First-principles data

Within r²SCAN + SOC, Mg2FeCo3 (space group R-3m) is found to have an orbital magnetic moment of cobalt with spins along c of 0.081 μB and an orbital contribution to the Co magnetic moment with spins oriented along the a axis of 0.073 μB.
Ba2Pt4Ge3Sb (space group P-4m2) was studied in r2SCAN meta-GGA, where its unscreened Drude plasma frequency ħω_p equals 4.11 eV, its unscreened plasma energy (minimum over polarisation directions) equals 2.26 eV, its lowest-energy plasmon equals 12.53 eV, its localized surface plasmon resonance quality factor −ε_1/ε_2 at 633 nm equals 0.24, its solar absorptance α_s (opaque) equals 42 % and its visible transmittance T_vis at a film thickness of 10 nm equals 31 %.
FeCo4Ni8 (space group C2/m) was studied in r2SCAN meta-GGA, where its orbital-resolved DOS at E_F for Fe 3d (eV⁻¹ per Fe atom) equals 0.34, its orbital-resolved DOS at E_F for Co 3d (eV⁻¹ per Co atom) equals 0.94 and its orbital-resolved DOS at E_F for Ni 3d (eV⁻¹ per Ni atom) equals 0.68.
Within HSE06 hybrid DFT, a neutral Hf-on-Ge antisite in HfIrGe (space group P63mc) (36-atom cell, from the pure elements) (remark: doubtful: it includes the strain energy of another functional's geometry) is found to have a ΔE_f of 0.81 eV.
Within r²SCAN+rVV10, C21H23NO5S (space group P1) is found to have a minimum hydrogen–nitrogen bond distance d_min of 1.02 Å, a minimum carbon–hydrogen bond distance d_min of 1.08 Å, a minimum carbon–oxygen bond distance d_min of 1.21 Å, a d_NN(C–C) of 1.38 Å, a minimum oxygen–nitrogen bond distance d_min of 1.41 Å and a minimum carbon–sulfur bond distance d_min of 1.77 Å.
In the lab, AgSbO3 (Fd-3m) shows a volume of 13.44 Å³/atom (298 K, diffraction). Within r2SCAN meta-GGA, pyrochlore AgSbO3 is found to have an atomic volume of 13.6 Å³/atom.
Within r2SCAN meta-GGA, the (310) surface of Hf4NiAs (space group I422) (no spin) is found to have a surface energy of 2.07 J/m2.
Within r²SCAN-L, InB5P3Sb3 (space group P3m1) is found to have an atomic volume of 17.2 Å³/atom.
Nb2MoZn (space group P4/mmm) was studied in r2SCAN meta-GGA, where its bulk modulus B_0 equals 184 GPa.
Within r²SCAN+U+rVV10, BaCrSn2Cl8 (space group P-1) is found to have an abs(m_spin) on Cr (SOC) of 3.47 μB.
NiRhO3 (space group R-3) was studied in r2SCAN meta-GGA, where its atomic volume equals 9.9 Å³/atom.
RuNi2Cu5 (space group C2/m) was studied in MGGAC (remark: doubtful: the cells may be in different spin or electronic states, so their differences needn't come from the stated change), where its density of electronic states g(E) within roughly 0.2 eV on either side of the Fermi level equals 0.568 states/eV per atom.
Within r2SCAN meta-GGA, the (001) surface of MnP-type PtGe is found to have a surface energy of 1.10 J/m2.
Within r²SCAN+U, Sr3Cr2ZrO9 (space group C2) is found to have a V_zz at the Cr nucleus of -6.77 ×10²¹ V/m², a (V_xx − V_yy)/V_zz at the Cr site of 0.22, a magnitude of C_Q(Cr) of 24.5 MHz, a frequency of the uppermost Cr NQR line of 12.4 MHz, a V_zz at the Zr nucleus of -1.83 ×10²¹ V/m² and a (V_xx − V_yy)/V_zz at the Zr site of 0.98.
Sc2Se3 (space group Pnma) (+4.5% biaxial strain in the (001) plane) was studied in PBE0+SOC, where its atomic volume equals 22.1 Å³/atom.
Within PET-OMAD-S (machine-learned potential), Pb7STe6 (space group R-3m) is found to have a second-order elastic constant C44 of 41.23 GPa, a Hill-averaged Poisson ratio of 0.294, a polycrystalline P-wave velocity of 2.918 km/s, a polycrystalline shear wave velocity of 1.577 km/s and an elastic-constant Debye temperature T_D of 164.7 K.
Ta2W2O11 (space group C2) was studied in r2SCAN meta-GGA, where its bulk modulus equals 77.6 GPa.
Within r2SCAN meta-GGA, ZrC on Si(111) is found to have a γ_int of 0.73 J/m2.
The (100) surface of ScTaO4 (space group P-421m) was studied in r2SCAN meta-GGA, where its surface energy equals 1.24 J/m2.
Fe2SnBr8 (space group C2/m) was studied in r²SCAN+U+rVV10, where its energy above the hull (EAH) equals 137 meV/atom, its volumetric mass density equals 3.99 g/cm³ and its E_form (SOC) equals -0.653 eV/atom.
Within r2SCAN meta-GGA, the (010) surface of Ti3Ta2C4 (space group C2/m) is found to have a surface energy of 2.00 J/m2.
The (010) surface of SrCaSn2O6 (space group Pmn2_1) (outermost layer 2 O, subsurface Ca, from the bulk band edges) was studied in HSE06 hybrid DFT, where its surface electron affinity (EA) equals 4.08 eV.
Within r²SCAN+rVV10, YAgTe2 (space group Amm2) is found to have an unscreened Drude plasma frequency ħω_p of 2.72 eV, an unscreened plasma energy (minimum over polarisation directions) of 0.43 eV, a lowest-energy plasmon of 0.92 eV, an interband transition threshold of 1.12 eV, a transparency window width above the plasmon energy of 0.20 eV and a solar absorptance α_s (opaque) of 64 %.
LaAlO (space group P4/nmm) (+2% biaxial strain in the (001) plane) was studied in r2SCAN meta-GGA, where its unit-cell edge length a equals 4.073 Å, its unit cell dimension c equals 8.395 Å, its volumetric mass density equals 4.337 g/cm³, its average distance from each atom to its closest neighbor equals 2.579 Å, its min. Al–1NN distance equals 3.008 Å and its longest Al–neighbour distance in the first coordination sphere equals 3.008 Å.